Computed values

Compound; Space group; Theory; Result; measured
NiHf₂S₄; P3̄m1; r²SCAN; "shear elastic modulus 47 GPa; tensile modulus 117 GPa"; -
YAl₃N₄; Cm; r²SCAN; "shear elastic modulus 64.1 GPa; tensile modulus 171 GPa; Poisson's ratio ν 0.33; theoretical density 3.84 g/cm³; inverse volume compressibility 168 GPa; Ranganathan–Ostoja-Starzewski anisotropy index 0.48"; -
Mn₂AgAu₈; C2/m; r²SCAN; "shear elastic modulus 29.6 GPa; tensile modulus 82.7 GPa; Poisson's ratio ν 0.40; theoretical density 15.8 g/cm³; inverse volume compressibility 135 GPa; Ranganathan–Ostoja-Starzewski anisotropy index 0.71"; -
Ti₅Ni₃; P4/mmm; r²SCAN+rVV10; "shear elastic modulus 59 GPa; tensile modulus 156 GPa"; -
Dy₂Ti₂O₇; Fd3̄m; r²SCAN; "shear elastic modulus 113 GPa; tensile modulus 287 GPa; Poisson's ratio ν 0.27; theoretical density 6.90 g/cm³; inverse volume compressibility 208 GPa; Ranganathan–Ostoja-Starzewski anisotropy index 0.02"; density = 6870 kg/m³, bulk modulus = 197 GPa (single crystal, resonant ultrasound spectroscopy)
CaLa₂Au; Cmcm; r²SCAN; "shear elastic modulus 13.2 GPa; tensile modulus 34.7 GPa; Poisson's ratio ν 0.31; theoretical density 6.51 g/cm³; inverse volume compressibility 29.9 GPa; Ranganathan–Ostoja-Starzewski anisotropy index 1.9"; -
sigma-phase Nb₂Al; -; r²SCAN; "shear elastic modulus 89.3 GPa; tensile modulus 227 GPa; Poisson's ratio ν 0.27; theoretical density 6.89 g/cm³; inverse volume compressibility 167 GPa; Ranganathan–Ostoja-Starzewski anisotropy index 0.03"; density = 6.9 g/cm³
HfVAs; Pnma; r²SCAN; "shear elastic modulus 98.2 GPa; tensile modulus 238 GPa; Poisson's ratio ν 0.21; theoretical density 10.4 g/cm³; inverse volume compressibility 136 GPa; Ranganathan–Ostoja-Starzewski anisotropy index 0.48"; -
BaLa₂Fe₂O₇; I4/mmm; r²SCAN+U; "shear elastic modulus 80.2 GPa; tensile modulus 206 GPa; Poisson's ratio ν 0.28; theoretical density 6.57 g/cm³; inverse volume compressibility 159 GPa; Ranganathan–Ostoja-Starzewski anisotropy index 0.15"; -
MgB₂C₂; P222₁; PBEsol; "shear elastic modulus 104 GPa; tensile modulus 257 GPa"; -
ScTi2Ge2N6; R-3m; PBEsol; "shear elastic modulus 80 GPa; tensile modulus 191 GPa"; -
FeNi₂; I4/mmm; r²SCAN; "shear elastic modulus 89.7 GPa; tensile modulus 235 GPa; Poisson's ratio ν 0.31; theoretical density 8.76 g/cm³; inverse volume compressibility 204 GPa; Ranganathan–Ostoja-Starzewski anisotropy index 1.2"; FeNi2 (awaruite, Pm-3m): density = 8.1 g/cm³ (natural mineral, specific gravity, minor Co, S and SiO2)
Sc₄RuIr₃; Im3̄m; r²SCAN; "shear elastic modulus 87 GPa; tensile modulus 223 GPa"; -
Zr5Co4Pt; P4/mmm; r²SCAN; "shear elastic modulus 52.8 GPa; tensile modulus 141 GPa; Poisson's ratio ν 0.33; theoretical density 8.66 g/cm³; inverse volume compressibility 139 GPa; Ranganathan–Ostoja-Starzewski anisotropy index 0.11"; -
Fe6TeO12; R-3; r²SCAN; "shear elastic modulus 60 GPa; tensile modulus 158 GPa"; -
AuRu(SO₄)₂; P1̄; r²SCAN; "shear elastic modulus 23.2 GPa; tensile modulus 57.4 GPa; Poisson's ratio ν 0.24; theoretical density 4.92 g/cm³; inverse volume compressibility 20.9 GPa; Ranganathan–Ostoja-Starzewski anisotropy index 8.7"; -
Ba₂Sr(PO₄)₂; R3̄m; r²SCAN; "shear elastic modulus 39.0 GPa; tensile modulus 101 GPa; Poisson's ratio ν 0.30; theoretical density 4.97 g/cm³; inverse volume compressibility 83.3 GPa; Ranganathan–Ostoja-Starzewski anisotropy index 0.36"; -
ordered LaSe₀.₇₅S₀.₂₅; Pm3̄m; r²SCAN+rVV10; "shear elastic modulus 36.6 GPa; tensile modulus 94.9 GPa; Poisson's ratio ν 0.30; theoretical density 6.24 g/cm³; inverse volume compressibility 78.4 GPa; Ranganathan–Ostoja-Starzewski anisotropy index 3.4"; -
KSn₂(PO₄)₃; R3̄; r²SCAN; "shear elastic modulus 52.0 GPa; tensile modulus 121 GPa; Poisson's ratio ν 0.17; theoretical density 3.90 g/cm³; inverse volume compressibility 57.0 GPa; Ranganathan–Ostoja-Starzewski anisotropy index 0.49"; density = 3.9443 g/cm³ (NASICON type, single crystal, 298 K, X-ray density, single-crystal X-ray diffraction)
La₃Pd₂Al₉; Immm; r²SCAN; "shear elastic modulus 52 GPa; tensile modulus 128 GPa"; -
MgTi₂Co₂Ir₂Al; P4̄m2; r²SCAN; "shear elastic modulus 89.3 GPa; tensile modulus 231 GPa; Poisson's ratio ν 0.29; theoretical density 9.84 g/cm³; inverse volume compressibility 185 GPa; Ranganathan–Ostoja-Starzewski anisotropy index 0.57"; -
ScTaAl₂; P4/mmm; r²SCAN; "shear elastic modulus 77.2 GPa; tensile modulus 190 GPa; Poisson's ratio ν 0.23; theoretical density 6.55 g/cm³; inverse volume compressibility 117 GPa; Ranganathan–Ostoja-Starzewski anisotropy index 0.82"; -
Au₂PdAl; Fmmm; r²SCAN; "shear elastic modulus 33.8 GPa; tensile modulus 94.4 GPa; Poisson's ratio ν 0.40; theoretical density 13.7 g/cm³; inverse volume compressibility 151 GPa; Ranganathan–Ostoja-Starzewski anisotropy index 1.1"; -
Ni2O3; R-3c; r²SCAN; "shear elastic modulus 86 GPa; tensile modulus 229 GPa"; -